PBEsol predicts that intermetallic Au2PdIn [P3m1] has a resistivity times mean free path, ρλ (in the basal plane) of 10.21 10⁻¹⁶ Ω m², a resistivity times mean free path, ρλ (along c) of 13.34 10⁻¹⁶ Ω m², a Poisson's ratio (Hill average) of 0.414, a longitudinal speed of sound in a polycrystal of 3.396 km/s, a transverse speed of sound in a polycrystal of 1.301 km/s and an elastic Debye temperature of 169.2 K.

PBEsol predicts that Ca4SO3 [Pm-3m] has a density of 3.082 g/cm³, a mean distance to the nearest neighbour of 2.530 Å, a lattice constant a of 5.060 Å, a mean distance from O to its 6 nearest neighbours of 2.530 Å and a mean distance from S to its 6 nearest neighbours of 2.530 Å.

PET-OMAD-S (machine-learned potential) predicts that antiperovskite Ca3NSb has a volume of 22 Å³/atom. In experiments on Ca3NSb (Pm-3m), the volume is 22.87 Å³/atom (diffraction).

r2SCAN predicts that TlAuHfSe3 [Cmcm] has a magnetic moment of 0.0 μB/atom.

r2SCAN gives B2 Fe3 La2 O12 [R-3] a volume of 12 Å³/atom.

r2SCAN gives Li9 N1 S3 [Pm-3m] a volume of 13 Å³/atom.

r2SCAN gives ordered Ga0.5Al0.5N [P4/mmm] (ε = -3% along [001], all other strain components zero) a lowest optical phonon at the zone centre (negative if imaginary) of 252.2 cm⁻¹.

HSEsol gives AgGaSi2P4 [I-4] a calculated band gap of 1.8 eV.

r2SCAN+rVV10 gives YCl3 [P63/mmc] a density of 2.56 g/cm³, an energy above competing phases of 117 meV/atom and a cohesive energy of 4.65 eV/atom. Experiment gives YCl3 (C2/m) a density of 2.67 g/cm³ and a cohesive energy of 4.64 eV per atom (heats of formation).

PET-MAD-S 1.6+D3(BJ) (machine-learned potential) predicts that trigonal Mg3Sb2 has a lowest optical phonon at the zone centre (negative if imaginary) of 80.16 cm⁻¹.

PBEsol+DMFT at 600 K, paramagnetic gives Li2CoSiO4 [I-42m] (double counting: following, kelvin: 600) a gap of the paramagnet by DMFT of 5.5 eV, a paramagnet's largest lasting local moment along one axis by DMFT of 2.9 μB and a largest instantaneous local moment along one axis by DMFT of 2.89 μB.

PBEsol gives the ruthenium silicide Ru2Si [P-62m] a density of 9.620 g/cm³, a mean distance to the nearest neighbour of 2.355 Å, a lattice constant a of 6.034 Å, a lattice constant c of 3.781 Å and a mean distance from the Ru site to its first shell of neighbours of 2.628 Å. In the lab, Ru2Si (orthorhombic, Pnma) shows a density of 9.75 g/cm³.